DFT results

In the lab, SnS (Pnma) shows a thermal conductivity of 2.42 W/(m K) (single crystal, 300 K, light flash and DSC). Within Boltzmann equation in PET-MAD, on a structure that the potential relaxed and DFT didn't, SnS (space group P213) (temperature: 300) is found to have a coherence fraction κC/κL at room temperature (MLIP, BTE) of 3.39 %, a four-phonon scattering fraction for heat-carrying phonons at room temperature (BTE, MLIP) of 4.1 %, a thermal-conductivity-weighted median phonon mean free path at room temperature from the BTE with a machine-learning interatomic potential of 25.3 nm, a lattice thermal conductivity along the a axis at room temperature from the Boltzmann transport equation with a machine learning interatomic potential of 2.65 W/m·K, a lattice thermal conductivity along the b axis at room temperature from the Boltzmann transport equation with a machine-learning potential of 2.65 W/m·K and a lattice thermal conductivity along the c axis at room temperature (BTE, MLIP) of 2.65 W/m·K.
Within Boltzmann equation in PET-MAD, on a structure that the potential relaxed and DFT didn't, cubic CaTe (calcium telluride) (space group Fm3̄m) (temperature: 300) is found to have a coherence fraction κC/κL at room temperature (MLIP, BTE) of 0.71 %, a four-phonon scattering fraction for heat-carrying phonons at room temperature (BTE, MLIP) of 11.5 %, a thermal-conductivity-weighted median phonon mean free path at room temperature from the BTE with a machine-learning interatomic potential of 30.2 nm, a lattice thermal conductivity along the a axis at room temperature from the Boltzmann transport equation with a machine learning interatomic potential of 8.36 W/m·K, a lattice thermal conductivity along the b axis at room temperature from the Boltzmann transport equation with a machine-learning potential of 8.36 W/m·K and a lattice thermal conductivity along the c axis at room temperature (BTE, MLIP) of 8.36 W/m·K.
Within Boltzmann equation in PET-MAD, on a structure that the potential relaxed and DFT didn't, rhombohedral BeSSi₂ (space group R3m) (temperature: 300, grain: 20) is found to have a coherence fraction κC/κL at room temperature (MLIP, BTE) of 0.23 %, a four-phonon scattering fraction for heat-carrying phonons at room temperature (BTE, MLIP) of 6.3 %, a thermal-conductivity-weighted median phonon mean free path at room temperature from the BTE with a machine-learning interatomic potential of 76.3 nm, a lattice thermal conductivity along the a axis at room temperature from the Boltzmann transport equation with a machine learning interatomic potential of 37.53 W/m·K, a lattice thermal conductivity along the b axis at room temperature from the Boltzmann transport equation with a machine-learning potential of 37.53 W/m·K and a lattice thermal conductivity along the c axis at room temperature (BTE, MLIP) of 32.90 W/m·K.
Within Boltzmann equation in PET-MAD, on a structure that the potential relaxed and DFT didn't, orthorhombic RbBa₂GaTe₄ (rubidium barium gallium telluride) (space group Pnma) (temperature: 300) is found to have a coherence fraction κC/κL at room temperature (MLIP, BTE) of 58.62 %, a four-phonon scattering fraction for heat-carrying phonons at room temperature (BTE, MLIP) of 16.2 %, a thermal-conductivity-weighted median phonon mean free path at room temperature from the BTE with a machine-learning interatomic potential of 2.5 nm, a lattice thermal conductivity along the a axis at room temperature from the Boltzmann transport equation with a machine learning interatomic potential of 0.30 W/m·K, a lattice thermal conductivity along the b axis at room temperature from the Boltzmann transport equation with a machine-learning potential of 0.24 W/m·K and a lattice thermal conductivity along the c axis at room temperature (BTE, MLIP) of 0.27 W/m·K.
orthorhombic YBeAlO₄ (yttrium beryllium aluminum oxide) (space group Pnma) (temperature: 300) was studied in Boltzmann equation in PET-MAD, on a structure that the potential relaxed and DFT didn't, where its coherence fraction κC/κL at room temperature (MLIP, BTE) equals 6.67 %, its four-phonon scattering fraction for heat-carrying phonons at room temperature (BTE, MLIP) equals 3.9 %, its thermal-conductivity-weighted median phonon mean free path at room temperature from the BTE with a machine-learning interatomic potential equals 41.9 nm, its lattice thermal conductivity along the a axis at room temperature from the Boltzmann transport equation with a machine learning interatomic potential equals 9.19 W/m·K, its lattice thermal conductivity along the b axis at room temperature from the Boltzmann transport equation with a machine-learning potential equals 7.75 W/m·K and its lattice thermal conductivity along the c axis at room temperature (BTE, MLIP) equals 8.69 W/m·K.
Within Boltzmann equation in PET-OMat, on a structure that the potential relaxed and DFT didn't, rhombohedral F₆MnSi (space group R3̄) (temperature: 300) is found to have a coherence fraction κC/κL at room temperature (MLIP, BTE) of 8.97 %, a four-phonon scattering fraction for heat-carrying phonons at room temperature (BTE, MLIP) of 24.1 %, a thermal-conductivity-weighted median phonon mean free path at room temperature from the BTE with a machine-learning interatomic potential of 13.5 nm, a lattice thermal conductivity along the a axis at room temperature from the Boltzmann transport equation with a machine learning interatomic potential of 2.30 W/m·K, a lattice thermal conductivity along the b axis at room temperature from the Boltzmann transport equation with a machine-learning potential of 2.30 W/m·K and a lattice thermal conductivity along the c axis at room temperature (BTE, MLIP) of 2.95 W/m·K.
In experiments on GeO2 (P42/mnm), the thermal conductivity is 52.9 W/(m K) (film, 1100 nm, along c, 300 K, time-domain thermoreflectance). Within Boltzmann equation in PET-MAD, on a structure that the potential relaxed and DFT didn't, GeO2 (space group C2/c) (temperature: 300) is found to have a coherence fraction κC/κL at room temperature (MLIP, BTE) of 7.34 %, a four-phonon scattering fraction for heat-carrying phonons at room temperature (BTE, MLIP) of 18.0 %, a thermal-conductivity-weighted median phonon mean free path at room temperature from the BTE with a machine-learning interatomic potential of 24.6 nm, a lattice thermal conductivity along the a axis at room temperature from the Boltzmann transport equation with a machine learning interatomic potential of 4.26 W/m·K, a lattice thermal conductivity along the b axis at room temperature from the Boltzmann transport equation with a machine-learning potential of 3.24 W/m·K and a lattice thermal conductivity along the c axis at room temperature (BTE, MLIP) of 6.65 W/m·K.